Computed values

With DFT (PBEsol), we obtain for Co6Zn3Si2Ge (space group Cmmm) (remark: doubtful: it relaxed to a cell whose proportions differ from the given one's by over 8%) a v<sub>L</sub> (polycrystal) of 5.880 km/s, a polycrystalline shear wave velocity of 2.869 km/s and an elastic Debye temperature θ<sub>D</sub> of 431.5 K.

Calculations on In<sub>5</sub>GaAsP<sub>3</sub>Sb<sub>2</sub> (space group #1) with MACE-MPA-0+D3(BJ) (machine-learned potential) yield a v<sub>L</sub> (polycrystal) of 4.129 km/s, a polycrystalline shear wave velocity of 2.055 km/s and an elastic Debye temperature θ<sub>D</sub> of 225.9 K.

With SevenNet-l3i5 (machine-learned potential), we obtain for IrNbPb2O6 (space group Fm-3m, No. 225) (with the lattice vectors of Ba2NbIrO6) a v<sub>L</sub> (polycrystal) of 5.105 km/s, a polycrystalline shear wave velocity of 2.457 km/s and an elastic Debye temperature θ<sub>D</sub> of 342.2 K.

Calculations on cubic HfO<sub>2</sub> (space group #225) with PET-OMat-S (machine-learned potential) yield a v<sub>L</sub> (polycrystal) of 6.126 km/s, a polycrystalline shear wave velocity of 3.293 km/s and an elastic Debye temperature θ<sub>D</sub> of 494.2 K. When HfO2 (P21/c) is measured, the Debye temperature is 484 K (polycrystal, from elastic constants, from sonic-resonance elastic moduli).

With MACE-MPA-0 (machine-learned potential), we obtain for K<sub>2</sub>TaI<sub>6</sub> (space group #225) a v<sub>L</sub> (polycrystal) of 2.081 km/s, a polycrystalline shear wave velocity of 1.151 km/s and an elastic Debye temperature θ<sub>D</sub> of 109.8 K.

Calculations on BeHg<sub>2</sub>Te<sub>3</sub> (space group #36) with DFT (PBEsol) yield a v<sub>L</sub> (polycrystal) of 3.149 km/s, a polycrystalline shear wave velocity of 1.635 km/s and an elastic Debye temperature θ<sub>D</sub> of 176.2 K.

With DFT (PBEsol), we obtain for Ca<sub>6</sub>GeO<sub>8</sub> (space group #225) a v<sub>L</sub> (polycrystal) of 7.673 km/s, a polycrystalline shear wave velocity of 4.521 km/s and an elastic Debye temperature θ<sub>D</sub> of 623.8 K.

Calculations on ScZn<sub>4</sub>Al (space group #216) with SevenNet-0 (machine-learned potential) yield a v<sub>L</sub> (polycrystal) of 4.095 km/s, a polycrystalline shear wave velocity of 1.466 km/s and an elastic Debye temperature θ<sub>D</sub> of 196.2 K.